Simulation summary

formula; symmetry; theory; remark; Wiedemann–Franz electronic thermal conductivity at 300 K [W m-1 K-1]; bulk-to-shear modulus ratio; longitudinal wave speed cL [km s⁻¹]; shear-wave speed cs [km s⁻¹]; average sound speed v_avg [km s⁻¹]; Debye temperature TD [K]; minimum lattice thermal conductivity κ_min [W m-1 K-1]; observed
orthorhombic rhodium antimonide (Rh2Sb); Pnma, no. 62; DFT (r2SCAN); metallic, and in good metals electrons carry most of the heat; 11; 3.34; 4.76; 2.20; 2.48; 292; 0.80; -
KCu4Se3; P4/mmm; DFT (r2SCAN); metallic, and in good metals electrons carry most of the heat; 9.0; 2.80; 3.45; 1.70; 1.90; 211; 0.53; mean speed of sound 1.755 km/s (polycrystal, ultrasonic measurement)
rhombohedral zirconium gallium carbide (Zr2GaC); R-3m, no. 166; DFT (r2SCAN); metallic, and in good metals electrons carry most of the heat; 32; 1.56; 6.18; 3.63; 4.02; 467; 1.1; -
tetragonal zirconium niobium carbide (Zr4NbC5); I4/mmm, no. 139; DFT (r2SCAN); metallic, and in good metals electrons carry most of the heat; 27; 1.32; 8.51; 5.22; 5.76; 736; 1.9; -